DFT results

Formula, Symmetry, System, Functional, Remark, Result, expt.
CuBe2GaS4, I-42m, -, r2SCAN, -, formation energy per atom -0.9 eV per atom, -
phenacite (Be2SiO4), -, at 600 K, r2SCAN, -, frequency ω at which the normalized cumulative κ_L of 100 nm grains reaches 50% 169 cm⁻¹; frequency ω at which the normalized cumulative κ_L of 100 nm grains reaches 90% 400 cm⁻¹, -
Sr2P2S6, P21/c, "substitutional arsenic impurity at the sulfur site (AsS), site 4e at 0.28 0.69 0.96", r²SCAN with HSE06 band edges, -, trap level E_t − E_v (2+/1+) 0.45 eV; trap depth E_c − E_t (2+/1+) 3.82 eV; trap level E_t − E_v (1+/0) 1.38 eV; trap depth E_c − E_t (1+/0) 2.89 eV; trap level E_t − E_v (0/1−) 1.92 eV; trap depth E_c − E_t (0/1−) 2.35 eV, -
AlSb, F-43m, +1.6% biaxial strain in the (110) plane, r2SCAN, -, volumetric mass density 4.085 g/cm3; average distance from each atom to its closest neighbor 2.688 Å; minimum first-shell distance around Sb 2.688 Å; longest Sb–X distance (X = first-shell neighbor) 2.708 Å; ε_⊥ (normal to the (110) plane) -0.894 %, unstrained AlSb (F-43m): density 4218 kg/m³ (298 K)
Y4SbSe3, R-3m, spin-orbit: if heavy, "the Boltzmann equation for a metal (on r²SCAN's electron-phonon coupling, with PBEsol's spin-orbit correction)", -, "r2SCAN electron-phonon resistivity at 300 K, SOC-corrected where applicable 48.40 μΩ-cm; lowest principal resistivity ρ_min at 300 K (phonon scattering only) 45.95 μΩ-cm; resistivity anisotropy ρ_max/ρ_min 1.18; conduction-electron mean free path at 300 K calculated with r2SCAN plus any correction for spin-orbit interaction 4.0 nm; electron Drude lifetime τ_D at T = 300 K from r2SCAN, with spin–orbit correction if any 5.0 fs; electrical resistivity of a square nanowire 8 nm wide at 300 K (r2SCAN, with any SOC correction) 65.2 μΩ-cm", -
Ca11Pd4In9, Cmmm, -, r2SCAN, -, N_3d(E_F) of Ca in states/(eV·Ca atom) 0.41; N_4d(E_F) of Pd in states/(eV·Pd atom) 0.17; N_5s(E_F) of In in states/(eV·In atom) 0.039; N_5p(E_F) of In in states/(eV·In atom) 0.79, -
ordered Hf1.5Zr1.5N, R32, at 3 GPa, PBEsol, -, computed energy gap 0.0 eV, -
BaTa6O16, Amm2, -, GW (G0W0 from r²SCAN), -, computed energy gap 4.0 eV, -
GaAl4N2P3, I-4m2, "+1.6% biaxial strain in the (001) plane, other dimensions held", r2SCAN, -, energy relative to the unstrained structure 6.946 meV/atom; mean in-plane normal stress in the tension-positive convention 4.275 GPa, -
AgAlSnTe4, I-4, -, LDA, without LO-TO splitting, highest phonon wavenumber at q = 0 (without LO–TO splitting) 312 cm⁻¹, -
4H-BaCrO3, -, -, r²SCAN+U, -, N_5d(E_F) of Ba in states/(eV·Ba atom) 0.11; N_3d(E_F) of Cr in states/(eV·Cr atom) 1.54; N_2p(E_F) of O in states/(eV·O atom) 0.42, -
BeZnGe2As4, I-4, substitutional lithium impurity at the beryllium site (LiBe), HSE06, -, trap level E_t − E_v (0/1−) 0.03 eV; trap depth E_c − E_t (0/1−) 1.28 eV, -
open-framework Si (Si24), -, at 600 K, r2SCAN, -, cubic anharmonicity of the forces at classical thermal amplitudes as a percentage of the harmonic term 20; % of heat-carrying phonon scattering from 4ph processes 11; off-diagonal contribution to lattice thermal conductivity in percent 1, -
NaVO2F2, P21, -, r2SCAN, -, single-crystal elastic constant C46 1.4 GPa, -
CMn2, P-3m1, -, PBEsol, -, magnetic moment per atom 1.2 μB/atom, -
MgSn18S41, P1, -, HSE06, -, computed energy gap 2.0 eV, -
MnNi8Ga7, Pmmm, -, r2SCAN, the magnetic order is undecided, maximum local magnetic moment 3.76 μB; saturation magnetisation μ_0M_s 0.00 T; magnitude of the spin polarisation of the Fermi-level density of states 0.00 %; energy of the lowest non-ferromagnetic order relative to the ferromagnetic state -1 meV per magnetic atom, -
Hf5Sn3, P63/mcm, -, rev-vdW-DF2, -, lattice constant a 8.388 Å; lattice constant c 5.682 Å, "a = 8.333, c = 5.694 Å (X-ray powder diffraction)"
MgFeB4, Cmmm, -, r2SCAN, -, electronic DOS at the Fermi energy 0.018 per eV per atom, -
IrPS3Se, P-1, "substitutional arsenic impurity at the selenium site (AsSe), 1 in 6", HSE06+D3(BJ), -, computed largest E_g near the Fermi energy 1.716 eV; computed occupied-unoccupied gap 0.000 eV, -
GaBF4, Pnma, -, r2SCAN, -, electron effective mass along the b axis 0.82 m_0; m_e*[001] 0.96 m_0; m_e* along a 1.0 m_0, -
CsIr(SO4)2, C2/m, -, HSE06, -, computed energy gap 3.7 eV, -
TiTa2Mn3, P4/mmm, -, r²SCAN + SOC, -, m_L(Ti) with spins along the c direction -0.007 μB; m_L(Ta) with spins along the c direction -0.015 μB; Ta orbital moment for magnetization along the a axis -0.014 μB, -
NbVO4, P21/c, -, r²SCAN+U, -, formation energy per atom -2.8 eV per atom, -
c-BN(110) with an IrGa overlayer, -, -, r2SCAN, -, energy per unit interface area 3.47 J/m2, -
amorphous In0.61Mg0.2Zn0.19Ox, -, -, r²SCAN+rVV10, a learned potential made the glass, harmonic c_V at 100 K 0.184 J/(g K); harmonic c_V at 150 K 0.272 J/(g K); harmonic c_V at 200 K 0.339 J/(g K); harmonic c_V at 250 K 0.387 J/(g K); harmonic c_V at 300 K 0.421 J/(g K); harmonic c_V at 400 K 0.462 J/(g K), -
Tl3Au2Br7, I4/mmm, -, r²SCAN+rVV10, -, plasma frequency 2.88 eV; rms Fermi velocity ⟨v_F²⟩^(1/2) 8.94 ×10⁵ m/s; ρ_0 × λ 53.2 ×10⁻¹⁶ Ω m²; minimum plasma energy ħω_p 0.17 eV; max. plasma freq. 3.53 eV; ρλ product along the best axis 35.5 ×10⁻¹⁶ Ω m², -
Ca3HfZr2Bi6, C2/m, -, r²SCAN+SOC, -, "near-Fermi-level density of states (DOS, window half-width ≈ 0.4 eV) 0.311 states/eV per atom", -
LaPtAs, P63/mmc, -, r2SCAN, -, reflectance at a wavelength of 450 nm 42 %; reflectance at a wavelength of 550 nm 41 %; reflectance at a wavelength of 633 nm 45 %; reflectance at a wavelength of 650 nm 46 %, -
NH6PO4, I-42d, -, r2SCAN, -, EFG V_zz (N) -0.142 ×10²¹ V/m²; η of the EFG at N 0.00; abs(C_Q) for N 0.070 MHz; frequency of the uppermost N NQR line 0.053 MHz; EFG V_zz (P) 0.73 ×10²¹ V/m²; η of the EFG at P 0.00, -
ordered Ga0.5Al0.5P, P3m1, -2% biaxial strain in the (0001) plane, PBEsol, -, static relative permittivity 11, -
Pt9AgIn2, P4/mmm, -, r2SCAN, -, N_5d(E_F) of Pt in states/(eV·Pt atom) 1.07; N_4d(E_F) of Ag in states/(eV·Ag atom) 0.26; N_5s(E_F) of In in states/(eV·In atom) 0.21; N_5p(E_F) of In in states/(eV·In atom) 0.15, -